* tetragonal AgFe$_2$GaTe$_4$ in I$\bar{4}$2m: r2SCAN+rVV10 E$_{form}$ -0.12 eV atom⁻¹
* monoclinic ScGaBr$_4$ in C2/m: r2SCAN+rVV10 E$_{form}$ -1.42 eV atom⁻¹
* orthorhombic SrSeO$_4$ in Cmcm: r²SCAN E$_{form}$ -1.84 eV atom⁻¹ [lab value: SrSeO4 (P21/c): formation enthalpy = -1142.6 kJ/mol, or -1.9737 eV/atom (298 K)]
* Au2AgSb2Sn in P-4m2: r²SCAN E$_{form}$ 0.04 eV atom⁻¹
* tetragonal Hf$_3$CoRh$_2$ in P4/mmm: r²SCAN E$_{form}$ -0.73 eV atom⁻¹
* orthorhombic K$_2$CuSb in Cmcm: r2SCAN+rVV10 E$_{form}$ -0.39 eV atom⁻¹
* Cs2Au3Bi4 in Fmmm: r²SCAN E$_{form}$ -0.28 eV atom⁻¹
* monoclinic Y$_2$Hf$_2$O$_7$ in C2/m: MACE-MPA-0 (machine-learned potential) E$_{form}$ -3.67 eV atom⁻¹
* trigonal La$_3$PoI$_7$ in P3m1: r2SCAN+rVV10 E$_{form}$ -1.65 eV atom⁻¹
* tetragonal HfTiRu$_3$ in P4mm: PBEsol E$_{form}$ -0.16 eV atom⁻¹
* orthorhombic Ti$_3$Pd$_4$Al in Pmma: r²SCAN E$_{form}$ -0.62 eV atom⁻¹
* Hf2ZrVN4 in P-6m2: TM E$_{form}$ -1.56 eV atom⁻¹
* hexagonal Mg$_4$MnB$_{10}$ in P6/mmm: r²SCAN E$_{form}$ -0.21 eV atom⁻¹
* tetragonal Ba$_2$Sb in I4/mmm: r2SCAN+rVV10 E$_{form}$ -1.10 eV atom⁻¹
* orthorhombic CdTiO$_3$ in Pmc2$_1$: r²SCAN E$_{form}$ -2.52 eV atom⁻¹ [lab value: CdTiO3 (R-3): formation enthalpy = -1231 kJ/mol, or -2.551 eV/atom (298 K, Barin's thermochemical tables)]
* monoclinic Ca$_3$Co$_3$(AsO$_4$)$_4$ in P2$_1$/c: r2SCAN+U E$_{form}$ -2.00 eV atom⁻¹
* Cs4ZnSnSb2Te2 in Pccm: HSE06 E$_{form}$ -0.75 eV atom⁻¹
* cubic InNbO$_4$ in F$\bar{4}$3m: BEEF-vdW E$_{form}$ -2.15 eV atom⁻¹
* Ti6Ni5Zn in C2/m: r²SCAN E$_{form}$ -0.33 eV atom⁻¹
* tetragonal CdMoSbO$_6$ in P4$_2$nm: r2SCAN+U E$_{form}$ -1.71 eV atom⁻¹
* BiSc3S6 in Fdd2: r2SCAN+rVV10 E$_{form}$ -1.74 eV atom⁻¹
* triclinic C$_6$H$_{13}$NO$_3$ in P$\bar{1}$: r2SCAN+rVV10 E$_{form}$ -0.41 eV atom⁻¹
* orthorhombic Sc$_5$Zr$_3$ in Cmmm: r²SCAN E$_{form}$ 0.07 eV atom⁻¹
* monoclinic Cs$_5$RbI$_6$ in C2/m: r2SCAN+rVV10 E$_{form}$ -1.75 eV atom⁻¹